Calculated properties

Within r2SCAN+rVV10 shifted to the HSE06 gap, C12H8Ag3N3O7 (space group P-1) is found to have a zero-frequency electronic refractive index of 1.85, an ε_inf of 3.44, a refractive index n (λ = 589 nm) of 1.91, a zero-frequency electronic birefringence Δn(0) of 0.161, a birefringence Δn at 589 nm of 0.174 and an Abbe no. of 21.

trigonal BaMg₂BiSb (space group P3m1) (temperature: 300, bands: hse06, carriers: electrons, doping: 19) was studied in r2SCAN's bands fitted to HSE06's (with spin-orbit coupling), where its band-gap energy of the bands employed, from HSE06 with spin-orbit coupling (SOC) equals 0.75 eV.

Within r2SCAN, Cs3LaSb2O6 (space group P-3m1) is found to have an electron occupation of the 5p subshell per cesium atom of 5.9, an occupied Cs 5p band center relative to the valence band maximum of -7.29 eV, an electron occupation of the 5d subshell per lanthanum atom of 1.2, an occupied La 5d band center relative to the valence band maximum of -2.71 eV, an electron occupation of the 4f subshell per lanthanum atom of 0.2 and an occupied La 4f band center relative to the valence band maximum of -1.68 eV.

Within r2SCAN+U, monoclinic RbPuNbO₆ (space group C2) is found to have a magnetic moment of 0.2 μB per atom.

hexagonal AcCl₃ (space group P6₃/m) was studied in r2SCAN+rVV10, where its distance to the convex hull equals 0.0 meV per atom, its cohesive energy per atom equals 4.91 eV/atom, its mass per unit volume equals 4.84 g cm⁻³ and its ΔEf with SOC equals -2.956 eV/atom. In experiments on AcCl3 (P63/m), the density is 4.81 g/cm³.

cubic TaVFe₄ (space group F4̄3m) (double counting: fixed, bands: r2scan, kelvin: 600) was studied in r2SCAN+DMFT at 600 K with a fixed double counting, where its relative DMFT spectral weight of the magnetic ions at the poorer gap edge (taken as 0 for no gap or a gap set by a wide band) equals 0.00 %.

Within r2SCAN, tetragonal Ti₂Ni₂Sn (space group P4/mbm) is found to have a 11 component of the elastic stiffness tensor in Voigt notation of 258 GPa, a 12 component of the elastic stiffness tensor in Voigt notation of 110 GPa, a 13 component of the elastic stiffness tensor in Voigt notation of 118 GPa, a 33 component of the elastic stiffness tensor in Voigt notation of 214 GPa, a 44 component of the elastic stiffness tensor in Voigt notation of 81.4 GPa and a 66 component of the elastic stiffness tensor in Voigt notation of 74.8 GPa.

Within rev-vdW-DF2, alpha-As₂Te₃ (space group C2/m) is found to have an elastic stiffness constant C11 of 47.1 GPa, an elastic stiffness constant C12 of 9.5 GPa and an elastic stiffness constant C13 of 11.3 GPa.

Within r2SCAN, Nb2VPd (space group P4/mmm) is found to have an ε2 at 0.5 eV excluding the intraband (Drude) term of 79, an ε2 at 0.75 eV excluding the intraband (Drude) term of 51, an ε2 at 1 eV excluding the intraband (Drude) term of 46, an ε2 at 1.25 eV excluding the intraband (Drude) term of 38, an ε2 at 1.5 eV excluding the intraband (Drude) term of 37 and an ε2 at 2 eV excluding the intraband (Drude) term of 35.

Within r2SCAN+rVV10, Cs3SmP2S8 (space group P21/c) is found to have a shear modulus of 11.0 GPa, a Young's modulus E of 28.1 GPa, a Poisson ratio of 0.28, a mass per unit volume of 3.63 g cm⁻³, a bulk modulus (K) of 21.5 GPa and a Ranganathan–Ostoja-Starzewski anisotropy index of 0.89.

Within r2SCAN, cubic NbFe₄Pd (space group F4̄3m) is found to have a shear modulus of 90.4 GPa, a Young's modulus E of 233 GPa, a Poisson ratio of 0.29, a mass per unit volume of 8.85 g cm⁻³, a bulk modulus (K) of 183 GPa and a Ranganathan–Ostoja-Starzewski anisotropy index of 0.36.

Within r2SCAN+rVV10, triclinic C₁₈H₁₆CoN₆O₂S₂ (space group P1̄) is found to have an unsigned quadrupole coupling constant (QCC) of O of 8.98 MHz, an O NQR frequency ν_NQR (highest line) of 2.56 MHz, a principal EFG component Vzz at the S site of 20.4 ×10²¹ V/m², an EFG asymmetry parameter η at the S site of 0.06, an unsigned quadrupole coupling constant (QCC) of S of 34.3 MHz and a S NQR frequency ν_NQR (highest line) of 17.2 MHz.

Within r2SCAN+U+rVV10, K3Ti2Cl9 (space group Cmc21) is found to have a spacing between the uppermost valence band and the next one of like spin of 0.07 eV.

Within r2SCAN, monoclinic Rb₂SnF₈ (space group C2/m) is found to have a principal EFG component Vzz at the Rb site of -3.38 ×10²¹ V/m², an EFG asymmetry parameter η at the Rb site of 0.63, an unsigned quadrupole coupling constant (QCC) of Rb of 10.9 MHz, a Rb NQR frequency ν_NQR (highest line) of 5.81 MHz, a principal EFG component Vzz at the Sn site of 3.17 ×10²¹ V/m² and an EFG asymmetry parameter η at the Sn site of 0.23.

bct In ((100) plane strained biaxially by -1.5%) was studied in OFR2 (remark: doubtful), where its strain energy equals 3.229 meV per atom.

orthorhombic Hg₃BrF (space group Imm2) was studied in HSE06, where its calculated band-gap energy equals 1.5 eV.

Within r2SCAN+U, monoclinic Ni₃Se₄O₁₀Cl₂ (space group C2/m) is found to have a cell volume per atom of 15 Å³ per atom.

Within HSE06, triclinic InV₇O₁₈ (space group P1) (temperature: 300) (remark: without scattering by spins) is found to have a HSE06 BTE lattice thermal conductivity κL in the best-conducting direction at 300 K of 1.08 W m-1 K-1, a lattice thermal conductivity along the a axis at 300 K from the Boltzmann transport equation with HSE06 of 0.84 W m-1 K-1, a lattice thermal conductivity along the b axis at 300 K from the Boltzmann transport equation with HSE06 of 0.90 W m-1 K-1 and a BTE-predicted c-direction phonon thermal conductivity κph at 300 K in HSE06 of 0.91 W m-1 K-1.

Within r2SCAN with spin–orbit coupling, tetragonal TaV₂Au₂ (space group I4/mmm) is found to have a m_orb(V) for M ∥ [110] of -0.077 μ_B, a m_orb(Au) for M ∥ [110] of 0.005 μ_B, an orbital moment of V for c-axis magnetisation of -0.076 μ_B and an orbital moment of Au for c-axis magnetisation of 0.005 μ_B.

Within HSE06, rhombohedral Rb₂Ba(SeO₃)₂ (space group R3̄m) is found to have a calculated Eg^dir of 5.25 eV and a calculated Eg (with SOC) of 5.23 eV.

The (111) surface of Mn2FeGe (space group F-43m) (ending in Mn over Fe) was studied in r2SCAN, where its work function φ equals 3.5 eV.

Within r2SCAN+D3(BJ), In3SeF7 (space group P3m1) is found to have a cell volume per atom of 21 Å³ per atom.

triclinic Fe₃Al₂Si₃ (space group P1̄) was studied in r2SCAN, where its 11 component of the elastic stiffness tensor in Voigt notation equals 358 GPa, its 12 component of the elastic stiffness tensor in Voigt notation equals 107 GPa, its 13 component of the elastic stiffness tensor in Voigt notation equals 92.7 GPa, its 22 component of the elastic stiffness tensor in Voigt notation equals 349 GPa, its 23 component of the elastic stiffness tensor in Voigt notation equals 104 GPa and its 33 component of the elastic stiffness tensor in Voigt notation equals 370 GPa.

Within r2SCAN with HSE06 band edges, Oᵢ in orthorhombic Ba₄AgAuO₆ (space group Cmcm) (in the growth regime where the defect forms most readily) (remark: further charges may be stable) is found to have a formation energy at the VBM for charge state 0 of 1.42 eV, a formation energy at the VBM for charge state -1 of 2.40 eV and a formation energy at the VBM for charge state -2 of 4.62 eV.

Within r2SCAN+rVV10, hexagonal BaCl₂ (T = 300 K) is found to have a phononic part of the thermal conductivity for heat flow along the crystallographic a axis of 0.81 W m-1 K-1, a lattice thermal conductivity along the b axis of 0.81 W m-1 K-1 and a κL,c of 0.87 W m-1 K-1.

hexagonal MgGa₂P₂ (space group P6₃/mmc) was studied in r2SCAN, where its visible transmittance T_vis at a film thickness of 10 nm equals 47 %, its hyperbolic window width equals 0.05 eV and its average interband contribution to Im(ε) in the 800–2500 nm range equals 0.14.

(CH3NH3)2AgRuCl6 (space group P-1) was studied in r2SCAN+rVV10, where its calculated band-gap energy equals 0.7 eV.

tetragonal HfSiSe (space group P4/nmm) was studied in PBEsol with spin–orbit coupling, where its resistivity ρ at 300 K equals 24 μΩ·cm.

Within r2SCAN+rVV10 with HSE06 band edges, Hᵢ in hexagonal MoSeS (space group P6̄m2) (in the growth regime where the defect forms most readily) is found to have a formation energy at the VBM for charge state +1 of 0.74 eV and a formation energy at the VBM for charge state 0 of 1.67 eV.

Within MACE-MPA-0 (machine-learned potential), a neutral Al vacancy (site 1 of 4) in Al7P2As5 (space group I-4m2) (70-atom cell, from the pure elements) is found to have an E_form of 3.5 eV.

Within r2SCAN+rVV10, hexagonal Ta₂Se (space group P6₃/mmc) is found to have a cell volume per atom of 18 Å³ per atom. In experiments on Ta2Se (P4/nmm), the volume is 18.67 Å³/atom (diffraction).

monoclinic Sr₂Ag₃Al (space group Cm) was studied in r2SCAN, where its shear modulus equals 16.7 GPa, its Young's modulus E equals 44.6 GPa, its Poisson ratio equals 0.33, its mass per unit volume equals 5.74 g cm⁻³, its bulk modulus (K) equals 44.2 GPa and its Ranganathan–Ostoja-Starzewski anisotropy index equals 0.50.